Calculated properties

Pt2Ge2TeS (space group P21); PBEsol0; average volume per atom 18.3 Å³/atom
tetragonal Zr5Hg (space group P4/mmm); PBEsol; average volume per atom 21.8 Å³/atom
tetragonal Ti2Ag5 (space group I4/mmm); r²SCAN; average volume per atom 17.2 Å³/atom
orthorhombic Ga3N2 (space group Imm2); r²SCAN; average volume per atom 12.7 Å³/atom
tetragonal MgAl2Se4 (space group I-4); HSE06; average volume per atom 25.6 Å³/atom
monoclinic Li2Nb3O3 (space group Cm); r²SCAN; average volume per atom 11.1 Å³/atom
rhombohedral InAu2Sb (space group R-3m); mBEEF; average volume per atom 22.4 Å³/atom
trigonal TiNbAs2 (space group P-3m1); r²SCAN; average volume per atom 17.8 Å³/atom
orthorhombic LaLuO3 (lanthanum lutetium oxide) (space group Pnma), (100) plane strained biaxially by -2.4%; PBEsol; average volume per atom 14.0 Å³/atom
K2PbCr2O8 (space group R-3m); r²SCAN; average volume per atom 15.0 Å³/atom
trigonal Co4Rh2O9 (space group P-3c1); r²SCAN; average volume per atom 9.2 Å³/atom
hexagonal LiO (lithium peroxide) (space group P-62m), ε_[1-100] = +2%, uniaxial; PBEsol; average volume per atom 8.2 Å³/atom; vs expt.: unstrained LiO (P63/mmc): volume 8.37 Å³/atom (diffraction)
monoclinic Hg5S4Cl2 (space group Cm); r²SCAN+rVV10; average volume per atom 26.5 Å³/atom
Ba2MgNpO6 (space group Fm-3m); r²SCAN+U; average volume per atom 14.6 Å³/atom
monoclinic CH6Cl6N3Sb (space group P21/c); r²SCAN+rVV10; average volume per atom 16.4 Å³/atom
A15 Nb3Bi; r²SCAN; average volume per atom 19.2 Å³/atom
orthorhombic Sr2Mg3 (space group Cmce); r²SCAN; average volume per atom 35.7 Å³/atom
monoclinic Ag2In2Te3S (space group C2); r²SCAN+rVV10; average volume per atom 30.8 Å³/atom
cubic Fe2IrAl (space group F-43m); r²SCAN; average volume per atom 12.8 Å³/atom
orthorhombic BeHgCdSe3 (space group Imm2); PBEsol; average volume per atom 24.1 Å³/atom
trigonal Pb6IrO (space group P-31m); r²SCAN; average volume per atom 26.8 Å³/atom
tetragonal Ag4RhNi (space group I422); PBEsol; average volume per atom 15.9 Å³/atom
orthorhombic Mo2RhCu5 (space group Amm2); r²SCAN; average volume per atom 12.9 Å³/atom
monoclinic MnBO3 (space group C2/c); r²SCAN; average volume per atom 9.1 Å³/atom
monoclinic Zn2Ta2O7 (space group C2/c); r²SCAN; average volume per atom 13.5 Å³/atom
monoclinic Zr2Ti4C3Sb3 (space group C2/c); r²SCAN; average volume per atom 16.0 Å³/atom
tetragonal NdScOS2 (space group P4/nmm); MACE-MPA-0 (machine-learned potential); average volume per atom 19.9 Å³/atom
tetragonal Mg4LaSi3 (space group P4/mmm); mBEEF; average volume per atom 21.0 Å³/atom
CoPdPt2Se6 (space group R-3); PBEsol; average volume per atom 19.5 Å³/atom
cubic PdIn (space group Pm-3m), ε_[111] = +0.75%, uniaxial; HSE06; average volume per atom 17.6 Å³/atom
V1.5Ga0.5O3 (space group C2/c), random alloy; r²SCAN+U; average volume per atom 10.1 Å³/atom
orthorhombic Ge5Si4C (space group Imm2); MACE-MPA-0 (machine-learned potential); average volume per atom 19.5 Å³/atom